Computed values

With r2SCAN+U, we obtain for Ag3NpF8 [#139] a site moments (Np) of 2.49 μB and a site moments (F) of -0.03 μB.
Calculations on Ca2RhO4 [Pbam] with r²SCAN yield a net moment of 0.14 μB/atom.
Calculations on Ta4AsP7 [#1] with GAM yield an energy of formation of -0.33 eV/atom.
With r2SCAN+rVV10, we obtain for hexagonal Ge2Sb2Te5 [#164] (remark: has imaginary modes; without LO-TO splitting) a top optical phonon of 173 cm-1. When Ge2Sb2Te5 (alloy, P-3m1) is measured, the highest zone-centre phonon is 173.4 cm⁻¹ (Raman scattering at 633 nm).
With HSE06, we obtain for CaMnF4 [#140] a calculated band gap of 5.68 eV.
Calculations on TbBr [#166] with r2SCAN+D4 yield a volume of 30.8 Å³/atom.
With PET-MAD-S 1.6 (machine-learned potential), we obtain for Ge4Sn2S4TeSe [#8] (biaxially strained by -0.5% in the (001) plane) (remark: doubtful: it relaxed to a cell whose proportions differ from the given one's by over 8%; without LO-TO splitting) a top optical phonon of 271 cm-1.
Calculations on Zr6CuAg [#139] with r²SCAN yield a reflectance (450 nm) of 54 %, a reflectance (550 nm) of 61 %, a reflectance (633 nm) of 66 % and a reflectance (650 nm) of 66 %.